r2SCAN + SOC predicts that SnP$_{3}$ in R$\bar{3}$m, No. 166 (remark: The undoped crystal's own electrons and holes change the coefficient by 10 μV/K or more up to 10²¹ per cm³ at 300 K, up to 10²¹ at 600 K and up to 10²¹ at 900 K, and the second set's often at heavier doping and lower temperature too. Those values hang on the overlap, and on giving electrons and holes the same relaxation time. r2SCAN can close a real gap. HSE06 gives these bands no gap) has an undoped electrical conductivity over relaxation time at room temperature of 280 ×10¹⁸ per Ω m s, an undoped electrical conductivity over relaxation time at 600 K of 270 ×10¹⁸ per Ω m s and an undoped electrical conductivity over relaxation time at 900 K of 270 ×10¹⁸ per Ω m s. r2SCAN + SOC gives n-type conduction in YP$_{7}$ in P2$_{1}$/c, No. 14 (remark: The undoped crystal's own electrons and holes change the coefficient by 10 μV/K or more up to 10¹⁸ per cm³ at 600 K and up to 10¹⁹ at 900 K, and the second set's often at heavier doping and lower temperature too. Those values hang on the gap, and on giving electrons and holes the same relaxation time. r2SCAN usually makes a gap too narrow. HSE06 gives these bands a gap of 1.14 eV) a Seebeck coefficient α for a doping density of 1e+18/cm³ at 900 K of -189 uV/K, a Seebeck coefficient α for a doping density of 1e+19/cm³ at 900 K of -423 uV/K, a Seebeck coefficient α for a doping density of 1e+20/cm³ at 900 K of -285 uV/K and a Seebeck coefficient α for a doping density of 1e+21/cm³ at 900 K of -104 uV/K. r²SCAN gives In$_{2}$Ag$_{3}$Ca$_{2}$ in C2/m, No. 12 a bulk modulus B$_{0}$ of 52 GPa. HISS predicts that Ta2SnVS8 in Pmm2 has a calculated energy band gap of 0.0 eV. r²SCAN predicts that NbCaBa$_{2}$O$_{6}$ in C2/m, No. 12 (-4.5% uniaxial strain along [100]) has a V/N of 15 Å3/atom. r²SCAN predicts that V$_{2}$MgO$_{6}$ in Amm2, No. 38 (remark: without LO-TO splitting) has a highest phonon wavenumber at q = 0 (without LO–TO splitting) of 1076 1/cm. Experimentally, V2MgO6 (monoclinic brannerite-type, C2/m) has a highest zone-centre phonon of 922 cm⁻¹ (powder, 300 K, Raman). r2SCAN+rVV10 gives minyulite (KAl$_{2}$(PO$_{4}$)$_{2}$(OH)·4H$_{2}$O) an average frequency weighted by the K partial VDOS of 128 1/cm, an average frequency weighted by the Al partial VDOS of 428 1/cm, an average frequency weighted by the H partial VDOS of 1701 1/cm, an average frequency weighted by the P partial VDOS of 657 1/cm and an average frequency weighted by the O partial VDOS of 502 1/cm. GGA-PBEsol predicts that Ga$_{2}$B$_{4}$As$_{3}$Sb$_{3}$ in P3m1, No. 156 has a minimum optical phonon frequency ω$_{min}$ at the Γ point (imaginary modes negative) of 46.63 1/cm.